{"formula": "strontium beryllium silicide (SrBeSi)", "sg": "P-6m2, no. 187", "xc": "r2SCAN", "calculated density [g/cm^3]": 3.20, "energy above the convex hull of competing phases [meV per atom]": 46, "D(E_F) [per eV per atom]": 0.32}
{"formula": "L11 PtCu", "case": "+2% isotropic strain within the (0001) plane", "xc": "PET-MAD-S 1.6 (machine-learned potential)", "remark": "without LO-TO splitting", "highest-frequency Γ mode without LO–TO splitting [cm^-1]": 248}
{"formula": "niobium bismuth chloride (NbBiCl)", "sg": "P3m1, no. 156", "case": "nanosheet, 2-layer", "xc": "LDA", "cleavage energy E_cl [J/m2]": 0.13}
{"formula": "NiAl intermetallic", "sg": "P-6m2, no. 187", "xc": "PBE", "enthalpy of formation [eV/atom]": -0.47, "experiment": "NiAl (CsCl type, Pm-3m): formation enthalpy -28.3 kcal/mol, or -0.614 eV/atom (298 K)"}
{"formula": "scandium gallium phosphide (ScGaP2)", "sg": "R3m, no. 160", "xc": "r2SCAN", "V/N [Å3/atom]": 20.5}
{"formula": "lanthanum silver oxide (LaAg2O4)", "sg": "I41/a, no. 88", "xc": "r2SCAN", "enthalpy of formation [eV/atom]": -1.47}
{"formula": "CdZnSeTe", "sg": "Pmm2, no. 25", "xc": "PBEsol", "enthalpy of formation [eV/atom]": -0.48}
{"formula": "strontium zinc nitride (Sr2ZnN2)", "sg": "I4/mmm, no. 139", "case": "+2.25% isotropic strain within the (001) plane", "xc": "RPBE", "CBM effective mass [m₀]": 0.34}
{"formula": "LuNi2Ga2 intermetallic", "sg": "I4/mmm, no. 139", "xc": "LDA", "remark": "doubtful: it includes the strain energy of another functional's geometry", "enthalpy of formation [eV/atom]": -0.53}
{"formula": "cubic ZnS", "xc": "PET-OMat-S (machine-learned potential)", "mean phonon thermal conductivity κ_ph at a temperature of 300 K [W/m-K]": 33.24, "direction-averaged lattice contribution to the thermal conductivity at room temperature with every element isotopically pure [W/m-K]": 37.20, "experiment": "thermal conductivity 0.27 W/(cm K) (cubic, 300 K)"}
{"formula": "Dy2O3", "sg": "P-3m1", "xc": "HSE06", "remark": "4f levels left out", "calculated band gap E_g [eV]": 5.83, "experiment": "Dy2O3 (Ia-3): band gap 5.0 eV"}
{"formula": "RbGeBr3", "sg": "Amm2, no. 38", "xc": "r²SCAN+rVV10", "V/N [Å3/atom]": 33.2, "experiment": "RbGeBr3 (Pna21): volume 34.80 Å³/atom (diffraction)"}
{"formula": "K3AuPb4 intermetallic", "sg": "Pmmn, no. 59", "xc": "r²SCAN+rVV10", "calculated density [g/cm^3]": 6.47, "energy above the convex hull of competing phases [meV per atom]": -6, "cohesive energy per atom [eV/atom]": 2.69}
{"formula": "dolerophanite (Cu2O(SO4))", "xc": "r²SCAN+rVV10", "V/N [Å3/atom]": 11.7, "experiment": "volume 11.94 Å³/atom (diffraction)"}
{"formula": "Rb2LiScF6", "sg": "P63mc", "xc": "r2SCAN", "magnetic moment [Bohr magnetons per atom]": 0.00}
{"formula": "hafnium vanadium sulfide (HfVS4)", "sg": "P2/c, no. 13", "case": "nanosheet, 2-layer", "xc": "r²SCAN+rVV10", "mean density of states in a window of roughly ±0.2 eV centred on E_F [states/eV per atom]": 0.351, "spin polarisation near the Fermi level [%]": 96.65, "maximum local spin moment [Bohr magnetons]": 1.198}
{"formula": "ordered Sn0.5Ge0.25Si0.25", "sg": "P-4m2, no. 115", "xc": "B3PW91", "calculated band gap E_g [eV]": 1.00}
{"formula": "aluminum arsenide (AlAs)", "case": "+0.75% isotropic strain within the (110) plane", "xc": "GFN1-xTB (tight binding)", "minimum optical phonon frequency ω_min at the Γ point (imaginary modes negative) [cm^-1]": 329.5}
{"formula": "potassium copper selenide (K3Cu4Se4)", "sg": "Amm2, no. 38", "xc": "r²SCAN+rVV10", "enthalpy of formation [eV/atom]": -0.67}
{"formula": "RuBr2F", "sg": "Immm, no. 71", "xc": "optB86b-vdW", "V/N [Å3/atom]": 21.7}
{"formula": "zinc-blende BeS", "sg": "F-43m", "case": "+2.4% uniaxial strain along [111], other dimensions held", "xc": "r2SCAN", "calculated minimum direct band gap [eV]": 5.859}
{"formula": "rocksalt LaS", "case": "-2.4% isotropic strain within the (001) plane", "xc": "PBEsol", "calculated band gap E_g [eV]": 0.00, "experiment": "unstrained LaS (Fm-3m): band gap 0 eV (a metal, no gap)"}
{"formula": "TlSbO3", "sg": "P-31c, no. 163", "xc": "optB86b-vdW", "V/N [Å3/atom]": 17.9, "experiment": "TlSbO3 (P6322): volume 17.40 Å³/atom (diffraction)"}
{"formula": "LiNi2Al intermetallic", "sg": "Fm-3m, no. 225", "xc": "PBE", "calculated density [g/cm^3]": 5.46, "energy above the convex hull of competing phases [meV per atom]": -5, "cohesive energy per atom [eV/atom]": 4.03, "D(E_F) [per eV per atom]": 0.68}